ZrTiS3Se (Cm) by rev-vdW-DF2 -> volume 21.4 Å³ per atom
tellurium trioxide (P-42_1c) by MACE-MPA-0+D3(BJ) (machine-learned potential) -> volume 12.6 Å³ per atom [lab value: TeO3 (R-3c): volume = 11.35 Å³/atom (diffraction)]
ScPt2Ga2 (P2_1/m) by r2SCAN -> volume 17.4 Å³ per atom
SrLiTeF (P4/nmm) by r2SCAN -> volume 22.1 Å³ per atom
Cs2CaZn2Se3S (Cm) by HSE06 -> volume 29.5 Å³ per atom
Nb2Sn (Cmmm) by PBEsol -> volume 18.5 Å³ per atom
HfPd (Cmcm) by r2SCAN -> volume 18.5 Å³ per atom
RbScF2Br2 (P4/mmm) by LDA -> volume 23.5 Å³ per atom
VP2O7 (P2_1/c) by r2SCAN+U -> volume 12.5 Å³ per atom [lab value: VP2O7 (P21): volume = 12.38 Å³/atom (diffraction)]
Sc2GaAlN4 (C2/m) by r2SCAN -> volume 10.1 Å³ per atom
Co2Zn2Ge (P-3m1), -1.6% uniaxial strain along [11-20] by HSE06 -> volume 13.2 Å³ per atom
InAlB2P4 (Pm) by LDA -> volume 16.5 Å³ per atom
RbMn3FeO8 (Cm) by r2SCAN+U -> volume 11.0 Å³ per atom
Cd2SnPbAs4 (I-42m) by PET-MAD-S 1.6 (machine-learned potential) -> volume 29.1 Å³ per atom
Li5PS (P4/mmm) by r2SCAN -> volume 14.1 Å³ per atom
Sr3Zn4Si2 (C2/m), (001) in-plane biaxial strain of +0.75% by LDA -> volume 22.7 Å³ per atom
LiCa7Y2BiS4F16 (I4mm) by r2SCAN+rVV10 -> volume 14.8 Å³ per atom
n-decane (C10H22), pressure: 2 GPa by HSE06+D3 -> volume 6.5 Å³ per atom [lab value: C10H22 (P-1) at ambient pressure: volume = 7.93 Å³/atom (150 K, diffraction)]
Pu(OH)2Cl (P21/m) by r2SCAN+U -> volume 12.7 Å³ per atom
CaSiSe3 (Pm-3m) by HISS -> volume 22.9 Å³ per atom
TiNbMoCu (Pmmm), 1/1 SL by BEEF-vdW -> volume 15.8 Å³ per atom
Mn2NiCuSb2 (R3m) by r2SCAN -> volume 17.9 Å³ per atom
La2MgIn5 (I4/mmm) by r2SCAN -> volume 26.9 Å³ per atom
La2FePtO6 (P-1) by r2SCAN+U -> volume 12.7 Å³ per atom
Ba8In3Ga2 (Cmmm) by r2SCAN -> volume 44.7 Å³ per atom
La2ZnGa (P4/mmm) by r2SCAN -> volume 26.7 Å³ per atom
TaW2Ge (C2/m) by r2SCAN -> volume 16.3 Å³ per atom
CaTi2O4 (Pmmn) by r2SCAN+U -> volume 12.5 Å³ per atom [lab value: CaTi2O4 (Cmcm): volume = 10.87 Å³/atom (diffraction)]
GeIrS4 (C2/m) by r2SCAN+rVV10 -> volume 18.9 Å³ per atom
Cu5GaTe4 (I-42m) by r2SCAN+rVV10 -> volume 22.2 Å³ per atom
UTiSe4 (P2/m) by r2SCAN+rVV10 -> volume 26.2 Å³ per atom
Ni7Cu2 (C2/m) by r2SCAN -> volume 10.7 Å³ per atom